AST-type silica (Fm-3m) by r2SCAN meta-GGA -> volume 20.9 Å³/atom; vs measured: SiO2 (P3221): volume 12.56 Å³/atom (diffraction)
cubic PbTe2 (Pa-3), (100) surface plane by r²SCAN+rVV10 -> surface energy 0.27 J/m2
rhombohedral lanthanum nitride (R3m) by optB86b-vdW -> net magnetic moment 0.00 μB/atom
orthorhombic tantalum oxyphosphate (Pnma) by r²SCAN with spin–orbit coupling -> valence spin splitting 0.00 meV, valence spin splitting coefficient α 0.00 eV Å, conduction spin splitting 0.00 meV, conduction spin splitting coefficient α 0.00 eV Å
orthorhombic SnSi5Ge4 (Imm2) by HSE12 -> calculated band gap 1.08 eV
In2Se5 (Cc), holes by r²SCAN with spin–orbit coupling -> highest power factor over relaxation time (300 K) 7.4 ×10¹⁰ W/(m K² s), highest power factor over relaxation time (600 K) 14 ×10¹⁰ W/(m K² s), highest power factor over relaxation time (900 K) 18 ×10¹⁰ W/(m K² s)
tetragonal Pt4Mg5Y9 (P4/mmm) by r2SCAN meta-GGA -> absorption of a small sphere in water (400 to 700 nm) 22 μm²/μm³, absorption of a small sphere in water (700 to 1350 nm) 6.8 μm²/μm³
tetragonal Ni2V3 (I4/mmm), [001] axis strained uniaxially by +1% by r2SCAN meta-GGA -> calculated band gap 0.00 eV
rhombohedral HgPb6S6Se (R3m) by r2SCAN meta-GGA (remark: without LO-TO splitting) -> highest zone-center phonon frequency 253 cm-1
cubic Ga12FeY4 (Im-3m) by r²SCAN with spin–orbit coupling -> orbital moments (spins along a, Fe) 0.063 μB
tetragonal Al6AuSr (P4/mmm) by r2SCAN meta-GGA -> plasma energy 4.4 eV, root mean square Fermi speed 0.80 ×10⁶ m/s, coupling weighted logarithmic mean phonon energy 20 meV, coupling weighted root mean square phonon energy 27 meV, lambda times mean square phonon energy 220 meV², phonon energy below which half of lambda lies 27 meV
monoclinic C16H8Ag2F6N2O4 (C2/c) by r²SCAN+rVV10 shifted to the HSE06 gap -> calculated onset above band gap 0.00 eV, onset of direct absorption at 10 per μm 2.83 eV, direct absorption at 589 nm 0.00 per μm, efficiency of an ideal solar cell 0.5 μm thick by direct absorption 14.1 %
Ta8Au (I4/mmm), (110) surface, 20.4 Å film by r2SCAN meta-GGA -> density of states within about 0.2 eV of the Fermi level 0.888 states/eV per atom
trigonal Mg4Bi2O9 (P-3c1) by G0W0@r²SCAN (with r²SCAN's spin-orbit coupling added) -> calculated least direct gap by G0W0 with spin-orbit coupling 3.40 eV, calculated excess of the least direct gap over the band gap by G0W0 with spin-orbit coupling 0.04 eV
trigonal Ba2SH2 (P-3m1), 8 GPa by BLYP -> volume 22.7 Å³/atom
orthorhombic Ag4Ba4Si2Te9 (Pbam) by r²SCAN+rVV10 -> volume 31.8 Å³/atom